BaCr₂O₈Tl₂ in R3̄m by r2SCAN -> magnetization M 0.00 μ_B/atom
O₅TeTh in C2/c by an optimally tuned hybrid (PBE-based, with a spin-orbit correction) -> computed direct–fundamental bandgap difference (optimally tuned hybrid functional) 0.26 eV
MgNiO₂ in Fd3̄m by r2SCAN+U -> density 5.18 g/cm³, signed distance to the hull of all other phases (positive above) 9 meV/atom
CsF₆MoPd in Imma by r2SCAN+U -> computed smallest valence-to-conduction band separation at the same k-point 1.77 eV
1T-HfS2 in P-3m1, Ti substituting for Hf, 1 in 9 by PBE+D3(BJ) -> ΔE_sub 1.01 eV
Au₄BiCe in P6₃mc by r2SCAN (remark: the magnetic order is undecided) -> magnetization M 0.00 μ_B/atom
SnGeSi6 in P-42m, +0.75% uniaxial strain along [110] by HSE06@PBE -> computed lowest direct band-gap energy E_dir 0.663 eV
BGaP₂ in P4̄m2 by PBEsol -> average volume per atom 15.5 A^3/atom
C₃HfTiW in P3m1 by PET-OMAD-S (machine-learned potential) -> lowest optical phonon frequency at Γ (imaginary shown as negative) 101.0 cm^-1
B2 AgMg in Pm3̄m, under biaxial strain of +4.5% in the (001) plane by PBEsol (remark: doubtful: the k-mesh, or the interpolation on it, may be too coarse) -> average volume per atom 18.4 A^3/atom [experiment: unstrained AgMg (Pm-3m): volume 16.85 Å³/atom (diffraction)]
Ba₂C₂O in C2/m by r2SCAN -> magnetization M 0.00 μ_B/atom
cubic rhenium trioxide by PBEsol -> average volume per atom 13.2 A^3/atom [experiment: volume 13.02 Å³/atom (diffraction)]
GaNdNi in P6̄2m by PBE -> bulk modulus 81 GPa
Ag (silver), under biaxial strain of -0.75% in the (001) plane by revPBE (remark: doubtful: the k-mesh, or the interpolation on it, may be too coarse) -> average volume per atom 18.2 A^3/atom [experiment: unstrained Ag (Fm-3m): volume 17.06 Å³/atom (diffraction)]
NiPd in I4₁/amd, in the unit cell of NiCu by PBEsol -> average nearest-neighbor distance ⟨dNN⟩ 2.475 angstrom, average distance from the Pd site to its 12 nearest neighbors 2.479 angstrom
B₂C₂Nb₂O₁₁ in Cm by r2SCAN+rVV10 -> lowest optic-mode frequency ω_opt,min 55 cm^-1, max. Gamma-point phonon frequency (incl. LO/TO splitting) 1779 cm^-1, combined spectral width of the hyperbolic regions 737 cm^-1, wavenumber of the lowest infrared-active vibration 172 cm^-1
NbAs₂ (niobium diarsenide) in C2/m by PBEsol -> unit-cell edge length a 9.334 angstrom, lattice parameter b 3.365 angstrom, c 7.772 angstrom, density 7.583 g/cm³, average nearest-neighbor distance ⟨dNN⟩ 2.597 angstrom, angle between the a and c axes of the conventional cell 119.4 ° [experiment: a = 9.356, c = 7.797 Å (monoclinic C12/m1, powder XRD, on the paper's own axes), density 7.41 g/cm³ (monoclinic)]
LiO₄Ti₂ in Imm2, wavelength: 633, thickness: 200 by PBEsol, for the best-conducting or the mean polarisation -> lowest plasmon energy for the most conductive or the average polarisation 2.04 eV
antiperovskite Fe3SnN in Pm-3m by PBE -> magnetization M 1.03 μ_B/atom
LiAg3 in P63/mmc by PET-MAD-S 1.6 (machine-learned potential) -> average volume per atom 16.7 A^3/atom
Zr2Ga3 in Fdd2 by r2SCAN with the coupling to phonons -> γ (r2SCAN) 7.06 mJ/(mol K²)
BGa₃O₆ in P6₃/m by r2SCAN -> electron effective mass 0.35 m0
Ni₃Rb₂S₄ in Fmmm by r2SCAN -> density 3.92 g/cm³, cohesive energy of the solid 3.91 eV atom⁻¹
Cs₃HSi₅ in P6₃/mmc by r2SCAN+rVV10 -> heat of formation 0.05 eV atom⁻¹